Within SevenNet-l3i5 (machine-learned potential), ScLiGe in P63mc (remark: doubtful) is found to have a bulk modulus of 65 GPa. RbVCl6 in F-43m was studied in DFT (PBE), where its density equals 2.20 g/cm³, its energy above competing phases equals 0 meV/atom and its cohesive energy equals 3.14 eV/atom. phenacite (Be2SiO4) was studied in HSE06 hybrid DFT, where its calculated band gap equals 7.89 eV. Experiment gives Be2SiO4 (R-3) a band gap of 8.5 eV (single crystal, 300 K, estimate from VUV reflection and luminescence excitation spectra). An ultrathin sheet of VOCl in No. 59 (1-layer-thick film) was studied in rev-vdW-DF2, where its cleavage energy equals 0.22 J/m². Within r2SCAN, averaged at 300 K, LuCuS2 in No. 156 is found to have a mean hole mass of 0.72 mₑ. Within DFT-LDA, a (100)-oriented film of AlSb (thickness ≈ 14 Å) (remark: doubtful) is found to have a density of states within about 0.2 eV of the Fermi level of 0.401 states/eV per atom. Within DFT (PBE), CaFe2O4 in No. 141 is found to have a calculated least direct gap of 0.51 eV. When CaFe2O4 (Pnma) is measured, the band gap is 1.9 eV (p-type). Within DFT (PBEsol), TiNbRu2 in No. 123 is found to have a density of states within about 0.2 eV of the Fermi level of 0.760 states/eV per atom, a mean Fermi velocity of 3.252 10⁵ m/s, a shear modulus (Hill average) of 87.05 GPa, a Young's modulus (Hill average) of 233.6 GPa, an elastic constant C11 of 365.1 GPa and an elastic constant C12 of 169.5 GPa. Within r2SCAN+rVV10, Ba3In2I8 in No. 5 is found to have a calculated band gap of 2.91 eV. WRuN in No. 129 was studied in TPSS, where its density of states within about 0.2 eV of the Fermi level equals 0.697 states/eV per atom. Within r2SCAN meta-GGA, Zr2TeBr6 in No. 12 is found to have a net moment of 0.00 μB per atom. Within r2SCAN meta-GGA, Li2Ni4Al3Sn in No. 160 is found to have a density of 5.90 g/cm³, an energy above competing phases of 88 meV/atom, a cohesive energy of 4.05 eV/atom and a states at Fermi level of 0.42 per eV per atom. Sr3Ag2Zn4Ga6 in No. 139 was studied in DFT (PBEsol), where its density equals 6.37 g/cm³ and its states at Fermi level equals 0.39 per eV per atom. Rh3Cu in No. 187 was studied in DFT (PBEsol), where its resistivity times mean free path, ρλ (mean over directions) equals 5.239 10⁻¹⁶ Ω m², its resistivity times mean free path, ρλ (in the basal plane) equals 5.127 10⁻¹⁶ Ω m², its resistivity times mean free path, ρλ (along c) equals 5.477 10⁻¹⁶ Ω m², its Poisson's ratio (Hill average) equals 0.318, its longitudinal speed of sound in a polycrystal equals 5.794 km/s and its transverse speed of sound in a polycrystal equals 2.991 km/s. Ga6S7 in No. 164 was studied in r2SCAN meta-GGA, where its energy above competing phases equals 29 meV/atom. Within DFT (PBEsol), BaAg2Al in No. 166 is found to have an energy of formation of -0.24 eV per atom. antifluorite Li2Te was studied in DFT (PBEsol), where its volume equals 22.4 Å³ per atom. In experiments on it, the volume is 22.93 Å³/atom (diffraction). Within HSE06 hybrid DFT, KMn2Zn2As3 in No. 99 is found to have a volume of 22.9 Å³ per atom. IrTe6Cl3 in No. 167 (gap: HSE06, wavelength: 589, thickness: 500) was studied in HSE06, changed by as much as spin-orbit coupling changes PBE's, where its calculated band gap with spin-orbit coupling equals 1.36 eV. Within DFT (PBEsol), Hg3Sn in No. 221 is found to have a volume of 23.7 Å³ per atom. Within a test of r2SCAN+U's magnetic order (no splitting calculated), Y2MnFeO6 in No. 14 is found to have a mean altermagnetic splitting in HSE06 of 0.000 eV. Within r2SCAN+rVV10, Pb3Si5 in No. 1 (using the Sn3Si5 cell parameters) is found to have a density of states within about 0.2 eV of the Fermi level of 0.428 states/eV per atom. Within DFT (PBE), the (010) face of CoFe in No. 11 (slab thickness = 12.0 Å) is found to have a surface energy of 2.32 J/m². Within PET-MAD-S 1.6 (machine-learned potential), InGaB2P2Sb2 in No. 156 ((1+1) SL) is found to have a volume of 20.4 Å³ per atom.